monoclinic Sn3ZnY3 in C2/m, no. 12; r2SCAN meta-GGA; total spin moment (SOC included) 0.47 μB per formula unit
orthorhombic RhNb in Amm2, no. 38; r2SCAN meta-GGA; cell volume per atom 15.8 A^3/atom [expt.: RhNb (P4/mmm): volume = 15.38 Å³/atom (diffraction)]
tetragonal Mg2BaP2 in I4/mmm, no. 139; r2SCAN meta-GGA; electron effective mass mn* (density of states) 0.34 m_e; effective density of states for electrons at T = 300 K 4.9e+18 cm⁻³; spacing of the two lowest CBs 0.10 eV; hole effective mass 0.60 m_e; density of states effective mass of holes 1.6 m_e; VB effective density of states at 300 K 5.2e+19 cm⁻³
zincblende manganese mononitride in F-43m, no. 216, double counting: fixed, bands: pbesol, kelvin: 600; PBEsol+DMFT at 600 K with a fixed double counting, paramagnetic; charge gap of the paramagnetic DMFT solution 0.0 eV; ratio of the DMFT effective mass to the band mass 1.92; γ per formula unit (DMFT) 4.9 mJ/(mol K²); DMFT long-time local moment along one axis in the paramagnetic state, maximum over sites 0.78 Bohr magnetons; maximum instantaneous local moment along a single axis (DMFT) 2.08 Bohr magnetons
orthorhombic PuTe3 in Cmcm, no. 63, (010) slab, terminated by 2 Te over Pu; r²SCAN+rVV10; work of cleavage 23.0 meV/Å^2; direction-averaged surface stress (tensile positive) 0.0 N/m
tetragonal Zn5Cu4Rh in P4/mmm, no. 123; r2SCAN meta-GGA; absorption cross section per particle volume (C_abs/V) for a small sphere immersed in water, 400 to 700 nm 26 μm²/μm³; absorption cross section per particle volume (C_abs/V) for a small sphere immersed in water, 700 to 1350 nm 2.3 μm²/μm³
tetragonal Sn2CdMgLi4 in P-4m2, no. 115; HSE06 hybrid DFT; calculated SOC-corrected band gap 0.00 eV
KInH2 in Cmcm; MACE-MPA-0 (machine-learned potential); Debye temperature from elastic wave velocities 202.9 K